Calculations on the (101) surface plane of tetragonal In₂SiSe (I4̄2d) with r2SCAN yield a surface energy σ of 0.67 J/m2.
With r2SCAN shifted to the HSE06 gap, we obtain for monoclinic RuRhCa₂O₆ (P2₁/c) a calculated absorption onset relative to the band gap of 0.25 eV, a direct-transition absorption onset at α = 10 × 10⁴ cm⁻¹ of 1.57 eV, a linear absorption coefficient (direct transitions, 589 nm) of 41 per μm and an ideal PCE at 0.5 μm absorber thickness (direct transitions only) of 27.8 %.
Calculations on the α-Al(111)/hexagonal SrIn₂P₂(0001) interface with r2SCAN+rVV10 with HSE06 band edges (remark: this method failed a lab check: a barrier's change between two metals on one substrate) yield a Schottky barrier Φ_n of 0.872 eV and a Schottky barrier Φ_p of 0.130 eV.
With r2SCAN, we obtain for rhombohedral NpU₃Na₄N₈ (R3̄m) a 11 component of the elastic stiffness tensor in Voigt notation of 293 GPa, a 12 component of the elastic stiffness tensor in Voigt notation of 124 GPa, a 13 component of the elastic stiffness tensor in Voigt notation of 26.4 GPa, a 33 component of the elastic stiffness tensor in Voigt notation of 103 GPa, a 44 component of the elastic stiffness tensor in Voigt notation of 26.1 GPa and a 14 component of the elastic stiffness tensor in Voigt notation of 15.9 GPa.
Calculations on hexagonal Ga₃Sc₅ (P6₃/mcm) with BEEF-vdW yield a formation energy of -0.50 eV atom⁻¹. Experimentally, Ga3Sc5 (P63/mcm) has a formation enthalpy of -475 kJ/mol (by high-temperature direct synthesis calorimetry).
Calculations on W2CoAl3 (R-3m) (-1.5% biaxial strain in the (0001) plane) with PBEsol+DMFT yield a calculated band gap E_g of 0.00 eV.
Calculations on n-type carriers in orthorhombic SrYO₄B (Pnma) with r2SCAN+SOC yield a Seebeck coefficient at 300 K and a carrier concentration of 1e+18 cm⁻³ of -421 μV K⁻¹, a Seebeck coefficient at 300 K and a carrier concentration of 1e+19 cm⁻³ of -230 μV K⁻¹, a Seebeck coefficient at 300 K and a carrier concentration of 1e+20 cm⁻³ of -79 μV K⁻¹ and a Seebeck coefficient at 300 K and a carrier concentration of 1e+21 cm⁻³ of -29 μV K⁻¹.
Calculations on triclinic MoV₇Ag₈F₄₈ (P1̄) with r2SCAN yield a magnetization M of 0.02 μ_B/atom.
With r2SCAN+rVV10 with HSE06 band edges, we obtain for P6/mmm NdGa2(10-11) on P42/mnm TiO2(110) (remark: this method failed a lab check: a barrier's change between two metals on one substrate; 4f levels left out) a Schottky barrier Φ_n of 0.410 eV and a Schottky barrier Φ_p of 2.96 eV.
Calculations on orthorhombic AlCu₄Ti (Cmmm) with HSE06 yield a softest optical mode frequency at q = 0 (negative if unstable) of 44.75 cm-1.
With HSE06, we obtain for the vacancy–sulfur complex (V_{P}–S_{P}) in zinc-blende gallium monophosphide (remark: the host may rearrange around S_P–v_P(0); S_P–v_P(-1) can rearrange into a lower defect; the host may rearrange around S_P–v_P(-1); S_P–v_P can rearrange into a lower defect) an acceptor ionization energy (1-/0) of 1.48 eV and a transition level ε(1-/0) measured down from the CBM of 0.76 eV.
With r2SCAN with HSE06 band edges, we obtain for O vacancy in RbIO4 (I41/a) (in equilibrium with the phases into which the crystal would decompose) (remark: further charges may be stable) a ΔE_f(q = +1) with the Fermi energy at the VBM of -1.18 eV and a ΔE_f(q = 0) with the Fermi energy at the VBM of 0.03 eV.
Calculations on monoclinic ordered Sr₁.₅Ca₀.₅LaTe₃ (C2/m) with r2SCAN+rVV10 yield a D(E_F) of 0.43 per eV per atom.
Calculations on holes in monoclinic BaN₃Cl (P2₁/m) with r2SCAN+SOC (remark: The holes are so heavy that they may hop rather than move in bands, which the calculation assumes) yield a Seebeck coefficient at 300 K and a carrier concentration of 1e+18 cm⁻³ of 787 μV K⁻¹, a Seebeck coefficient at 300 K and a carrier concentration of 1e+19 cm⁻³ of 588 μV K⁻¹, a Seebeck coefficient at 300 K and a carrier concentration of 1e+20 cm⁻³ of 391 μV K⁻¹ and a Seebeck coefficient at 300 K and a carrier concentration of 1e+21 cm⁻³ of 197 μV K⁻¹.
Calculations on weberite FeNiNa₂F₇ with r2SCAN (remark: not the ground state) yield a maximum site-projected spin moment of 4.276 μB. When it is measured, the ordered moment is 5 μB (weberite, for Fe).
Calculations on CaIr2In9 (P6/mmm) with r2SCAN yield a width of the hyperbolic region of 0.00 eV and a ⟨ε_2^inter⟩ (800–2500 nm) of 29.
Calculations on trigonal Ca₂RaSb₂ (P3̄m1) with DD-r2SCANH yield a calculated widest gap in the density of states around E_F of 2.275 eV and a calculated energy gap between occupied and unoccupied states of 2.275 eV.
Calculations on monoclinic Er₂Na₃SbTe₆ (C2/m) with r2SCAN+rVV10 (remark: 4f levels left out) yield an energy above the hull (EAH) of 4 meV atom⁻¹, a ρ of 5.81 g/cm^3 and a formation energy with SOC of -1.194 eV atom⁻¹.
Calculations on cubic GaRhRuZr (F4̄3m) with r2SCAN yield a formation energy of -0.84 eV atom⁻¹.
With r2SCAN, we obtain for orthorhombic Zn₂Cu₂Ca₃Si₄ (Immm) a reflectivity at 450 nm of 44 %, a reflectivity at 550 nm of 47 %, a reflectivity at 633 nm of 44 % and a reflectivity at 650 nm of 43 %.
With r2SCAN+rVV10, we obtain for rhombohedral platinic oxide (R3̄m) an average Bader volume of Pt of 13.2 Å³ and an average Bader volume of O of 10.8 Å³.
With r2SCAN+U+rVV10, we obtain for the (111̄) surface plane of triclinic CoPO₃F·3H₂O (P1̄) (terminated by 2 H over half a plane of O, half a plane of O and PO₂FH₂) a vertical relaxation of surface hydrogen (negative towards the centre of the slab) of 0.17 angstrom.
Calculations on tetragonal barium triselenide (100) with an orthorhombic Pd₂B(110) overlayer with r2SCAN+rVV10 (remark: this method failed a lab check: work of separation) yield a work of separation W_sep of 1.52 J/m2.
Calculations on AlIn2GaP3Sb (Pm) (+1.6% biaxial strain in the (001) plane) with PBEsol yield a calculated band gap E_g of 0.36 eV.